Simulation summary

crystal, space group, case, measured, theory, remark, result
ferroelectric LiNbO3, No. 161, "Lu substituting for Nb, 1 of 8 replaced", undoped LiNbO3 (R3c): band gap 4.0 eV (approximate), HSE06, -, theoretical max. energy gap near EF 2.354 eV; theoretical gap between the highest occupied and lowest unoccupied levels 1.898 eV; total magnetization of the cell 2 Bohr magnetons; highest spin magnetic moment among all atomic sites 0.791 Bohr magnetons
Cs2NaVF6, No. 166, "neutral vacant F site (site 1 of 2), supercell size: 40 atoms", -, LC-ωPBE, doubtful, theoretical max. energy gap near EF 5.412 eV
YLu2ScO6, No. 146, -, -, HSE06, -, theoretical max. energy gap near EF 6.196 eV; theoretical gap between the highest occupied and lowest unoccupied levels 6.196 eV
Pb4S3Se, No. 65, -, -, HSE06, -, theoretical max. energy gap near EF 0.785 eV; theoretical gap between the highest occupied and lowest unoccupied levels 0.785 eV
Ga2AlN3, No. 115, "neutral vacant Ga site (site 3 of 3), supercell size: 48 atoms", "Ga2AlN3 (alloy, P63mc): band gap 4.09 eV (film, photoluminescence peak)", DD-RSH-CAM, doubtful, theoretical max. energy gap near EF 0.857 eV
InAlN2, No. 160, "C substituting for N (next to 1 Al and 3 In), 1 of 16 replaced", "Al0.5In0.5N (alloy, wurtzite, P63mc): optical gap 2.56 eV (film, sputtered on sapphire, degenerate n-type 10^20-10^21 cm-3, Burstein-Moss shifted)", WC, -, theoretical max. energy gap near EF 0.235 eV; theoretical gap between the highest occupied and lowest unoccupied levels 0.000 eV
FeSeS, No. 14, -, -, SCAN+rVV10, -, theoretical max. energy gap near EF 1.216 eV; theoretical gap between the highest occupied and lowest unoccupied levels 1.216 eV
CsKMgPb, No. 40, -, -, evGW0@r2SCAN, -, theoretical max. energy gap near EF 0.292 eV; theoretical gap between the highest occupied and lowest unoccupied levels 0.292 eV
K2CrOF5, No. 15, -, -, HSE06, -, theoretical max. energy gap near EF 3.954 eV; theoretical gap between the highest occupied and lowest unoccupied levels 3.954 eV; highest spin magnetic moment among all atomic sites 1.041 Bohr magnetons
Cu2InAlTe4, No. 121, -, -, HSE06, -, theoretical max. energy gap near EF 1.169 eV; theoretical gap between the highest occupied and lowest unoccupied levels 1.169 eV
perovskite LaZrNO2, -, "neutral vacant O site, supercell size: 40 atoms", undoped LaZrNO2 (Pnma): band gap 2.8 eV, GGA-PBEsol, -, theoretical max. energy gap near EF 1.232 eV; theoretical gap between the highest occupied and lowest unoccupied levels 0.000 eV
HfTi2VO8, Cm, "neutral O vacancy (site 8 of 8), 36-atom cell", -, r²SCAN, doubtful, theoretical max. energy gap near EF 2.016 eV
cubic CaSiO3 perovskite, -, "Co substituting for Ca, 25% Co doping", -, HSE06, doubtful: the cell's symmetry or starting geometry may have kept it from a lower structure, theoretical max. energy gap near EF 3.882 eV; theoretical gap between the highest occupied and lowest unoccupied levels 3.882 eV; highest spin magnetic moment among all atomic sites 2.817 Bohr magnetons
MgC2, P42/mnm, "S substituting for Mg, 1 in 16", -, GW (G₀W₀@r2SCAN), -, theoretical max. energy gap near EF 3.329 eV; theoretical gap between the highest occupied and lowest unoccupied levels 3.329 eV
Cu2SnCl6, No. 146, "Cd substituting for Cu (site 2 of 2), 1 of 8 replaced", -, LDA, "doubtful: the moment doesn't fit the electron count, so bands are partly filled on this k-mesh", theoretical max. energy gap near EF 1.538 eV; theoretical gap between the highest occupied and lowest unoccupied levels 0.000 eV
TiS2, -, 2D sheet, -, HSE06, -, theoretical max. energy gap near EF 0.806 eV; theoretical gap between the highest occupied and lowest unoccupied levels 0.806 eV
Al7PAs6, No. 160, "neutral vacant As site (site 6 of 6), supercell size: 42 atoms", -, GGA-PBEsol, "doubtful: the moment doesn't fit the electron count, so bands are partly filled on this k-mesh", theoretical max. energy gap near EF 0.489 eV; theoretical gap between the highest occupied and lowest unoccupied levels 0.000 eV
In3GaP4, No. 115, "neutral vacant In site (site 1 of 2), supercell size: 32 atoms", "In0.75Ga0.25P (P63mc): band gap 1.6 eV (nanostructure, 10 K, photoluminescence assigned to band-to-band emission)", r2SCAN+D3(BJ)-ATM, -, theoretical max. energy gap near EF 1.073 eV; theoretical gap between the highest occupied and lowest unoccupied levels 0.000 eV
ScAgCr2O8, I-4m2, "neutral O vacancy (2-fold site), 36-atom cell", -, RS-DDH, doubtful, theoretical max. energy gap near EF 1.772 eV
La3LuO6, No. 148, "neutral antisite La on the Lu sublattice (site 1 of 2), supercell size: 40 atoms", -, B1WC, -, theoretical max. energy gap near EF 5.073 eV; theoretical gap between the highest occupied and lowest unoccupied levels 5.073 eV
cation-ordered rock-salt Li3NbO4, -, -, -, GW (G₀W₀@r2SCAN), -, theoretical max. energy gap near EF 6.281 eV; theoretical gap between the highest occupied and lowest unoccupied levels 6.281 eV
α-GeSe, -, "Te substituting for Ge, 1 of 16 replaced", "undoped GeSe (Pnma): band gap 1.0 eV (single crystal, optical absorption)", DD-RSH-CAM, -, theoretical max. energy gap near EF 1.019 eV; theoretical gap between the highest occupied and lowest unoccupied levels 1.019 eV
ThFe4P12, Im-3, "neutral Fe-on-P antisite, 34-atom cell", -, HSE06, -, theoretical max. energy gap near EF 0.476 eV; theoretical gap between the highest occupied and lowest unoccupied levels 0.476 eV; total magnetization of the cell 1 Bohr magnetons; highest spin magnetic moment among all atomic sites 2.454 Bohr magnetons
MgGa2Se2Te2, No. 1, "Ca substituting for Mg, 1 of 5 replaced", -, r²SCAN, -, theoretical max. energy gap near EF 2.092 eV; theoretical gap between the highest occupied and lowest unoccupied levels 2.092 eV
CaGe2O5, Pbam, -, -, HSE06, -, theoretical max. energy gap near EF 4.828 eV; theoretical gap between the highest occupied and lowest unoccupied levels 4.828 eV
HfSn2GeO8, No. 65, -, -, HISS, -, theoretical max. energy gap near EF 4.759 eV; theoretical gap between the highest occupied and lowest unoccupied levels 4.759 eV
NaAg2BiBr6, No. 146, -, -, TASK, -, theoretical max. energy gap near EF 3.304 eV; theoretical gap between the highest occupied and lowest unoccupied levels 3.304 eV
Sr2ZrGeO6, No. 225, "In substituting for Ge, 1 of 4 replaced", -, HSE06, doubtful: the cell's symmetry or starting geometry may have kept it from a lower structure, theoretical max. energy gap near EF 5.415 eV; theoretical gap between the highest occupied and lowest unoccupied levels 0.000 eV; total magnetization of the cell 1 Bohr magnetons; highest spin magnetic moment among all atomic sites 0.112 Bohr magnetons
LiMgInO3, No. 44, "Cl substituting for O (site 3 of 3), 1 of 15 replaced", -, HSE06, -, theoretical max. energy gap near EF 3.538 eV; theoretical gap between the highest occupied and lowest unoccupied levels 0.000 eV
β-FeB4O7, -, "Al substituting for Fe, 1 of 4 replaced", -, HSE12, doubtful, theoretical max. energy gap near EF 1.676 eV
Cu2SnSSe2, No. 8, "N substituting for S, 1 of 6 replaced", -, HSE06, -, theoretical max. energy gap near EF 0.319 eV; theoretical gap between the highest occupied and lowest unoccupied levels 0.000 eV
SrHF, No. 129, "Br substituting for F, 1 of 8 replaced", -, HSE06, -, theoretical max. energy gap near EF 3.872 eV; theoretical gap between the highest occupied and lowest unoccupied levels 3.872 eV